| compound | symmetry | system | method | remark | result | measured |
|---|---|---|---|---|---|---|
| La₂ScTiO₆ | P2₁/c | - | r2SCAN+U | - | formation energy -3.75 eV atom⁻¹ | - |
| Sc4SeS2 | R-3m | - | DFT-r2SCAN | - | width of the photon-energy range with hyperbolic dispersion 0.00 eV; interband ε_2 averaged over 800–2500 nm 42 | - |
| CsLaTa₂O₇ | P4/mmm | - | r2SCAN shifted to the HSE06 gap | - | long-wavelength index of refraction 1.96; high-frequency dielectric constant 3.86; real part of the complex refractive index at 589 nm 2.00; birefringence Δn at long wavelengths 0.052; birefringence at 589 nm 0.050; constringence 38 | - |
| Sr₃Au₂ | R-3 | - | DFT-r2SCAN | - | reflectance at 450 nm 61 %; reflectance at 550 nm 67 %; reflectance at 633 nm 69 %; reflectance at 650 nm 68 % | - |
| NaCl-type InP | - | - | DFT-HSE06 | - | atomic volume 20.5 Å³/atom | InP (F-43m): volume = 25.03 Å³/atom (diffraction) |
| C₁₆H₂₀MnN₆O₈ | P-1 | - | r2SCAN+rVV10 | - | energy above the convex hull 173 meV/atom; atomisation energy per atom 4.86 eV atom⁻¹; mass per unit volume 1.83 g/cc | - |
| SnMoO4 | C2/c | - | DFT-r2SCAN | - | formation energy -1.85 eV atom⁻¹ | - |
| tetragonal Heusler Rh₂CoSb | - | - | DFT-r2SCAN | - | log-log slope of magnetic moment versus volume 0.55; bulk modulus −V(∂P/∂V) 201 GPa | - |
| rock salt CaS | Fm-3m | P_S center, in the growth that favours it most | r2SCAN with HSE06 band edges | - | defect formation energy of the +3 charge state for E_F at the valence band edge 0.17 eV; defect formation energy of the +2 charge state for E_F at the valence band edge 0.61 eV; defect formation energy of the +1 charge state for E_F at the valence band edge 0.73 eV; defect formation energy of the 0 charge state for E_F at the valence band edge 1.29 eV; defect formation energy of the -1 charge state for E_F at the valence band edge 2.72 eV | - |
| CaIrF₆ | C2/m | - | DFT-r2SCAN | - | magnetization M 0.00 μB/atom | - |
| potassium chloride (100) [Fm-3m]/beryllium oxide (10-10) [P6₃mc] junction | - | - | r2SCAN+rVV10 with HSE06 band edges | - | VBO (KCl relative to BeO) 0.153 eV; CBO (KCl relative to BeO) -2.85 eV | - |
| AlN | Fm-3m | O on N's site | DFT-HSE06 | further charges may be stable | trap level E_t − E_v (1+/1-) 5.58 eV; trap depth E_c − E_t (1+/1-) 0.47 eV | - |